First-principles data

## Y4PdPt5 (No. 12)
r²SCAN results
remark: metallic, and in good metals electrons carry most of the heat
bulk modulus divided by modulus of rigidity: 3.14
longitudinal elastic wave velocity (vl): 3.93 km/s
transverse elastic wave velocity vt: 1.86 km/s
average sound velocity: 2.09 km/s
ΘD: 228 K
theoretical minimum κL: 0.57 W/mK

## Zr6AlSn2 (P-62m)
r²SCAN results
wavelength of the reflectance dip: 550 nm
reflectance at the dip: 41 %

## Ta2Co2GaSb (No. 122)
r²SCAN results
hole Fröhlich parameter αh: 0.294
E_bind of the hole polaron: 12 meV
hole effective mass including the polaron correction: 0.81 m_0
average longitudinal optical (LO) phonon energy: 40 meV

## HfTa2VC3 (No. 160)
SevenNet-0 (machine-learned potential) results
modulus of rigidity (Hill average): 86.92 GPa
Young's modulus (Voigt–Reuss–Hill average): 231.7 GPa
elastic stiffness c11: 362.6 GPa
elastic stiffness c12: 181.7 GPa
elastic stiffness c13: 172.7 GPa
elastic stiffness c33: 307.7 GPa

## MnSb2O6 (P-31m)
r²SCAN+rVV10 results
bulk modulus B: 137 GPa

## TiRuIr6 (No. 123)
r²SCAN results
CIELAB lightness: 85
colour parameter a*: -1
b*: -2
CIELAB chroma C*: 3

## MoNiP2 (No. 194), electron carriers
r²SCAN + spin-orbit coupling results
remark: The undoped crystal's own electrons and holes change the coefficient by 10 μV/K or more up to 10²¹ per cm³ at 300 K, up to 10²¹ at 600 K and up to 10²¹ at 900 K, and the second set's often at heavier doping and lower temperature too. Those values hang on the overlap, and on giving electrons and holes the same relaxation time. r2SCAN can close a real gap. HSE06 gives these bands no gap
S at carrier concentration 1e+20 cm⁻³ and T = 900 K: -5 μV/K

## Y5HfSb6 (No. 12)
r²SCAN+rVV10 results
Y-4d N(EF) per eV per Y atom: 0.28
Hf-5d N(EF) per eV per Hf atom: 0.51
Sb-5s N(EF) per eV per Sb atom: 0.002
Sb-5p N(EF) per eV per Sb atom: 0.078

## Zn3Co2Al4O12 (No. 12)
r²SCAN+U results
m*_DOS (electrons): 1.9 m_0
conduction band effective density of states Nc at 300 K: 6.3e+19 cm⁻³
energy difference between the first and second conduction bands: 0.09 eV
effective mass of holes: 11 m_0
mdh*: 17 m_0
valence-band effective DOS at 300 K: 1.8e+21 cm⁻³

## Sr4NiPtCu2P4 (No. 44)
PBEsol+DMFT results
highest long-lived on-site d-electron moment in the paramagnetic (PM) phase: 0.077 μ_B
largest instantaneous d-electron local moment: 0.925 μ_B
m*/m_band: 1.128

## LiBeBO3 (No. 2), at 600 K
r²SCAN results
κL: 9.2 W/mK
κL (isotopically pure): 9.4 W/mK
κ_lat (grain size 100 nm): 7.1 W/mK
lattice thermal diffusivity: 2.3 mm²/s
CV per unit volume: 4.04 MJ/(m³ K)
heat-capacity-weighted anharmonic phonon linewidth as a percentage of frequency: 3.1

## auricupride (Cu3Au)
PBE results
atomic volume: 13.5 Å^3/atom
experiment: volume 13.08 Å³/atom (diffraction)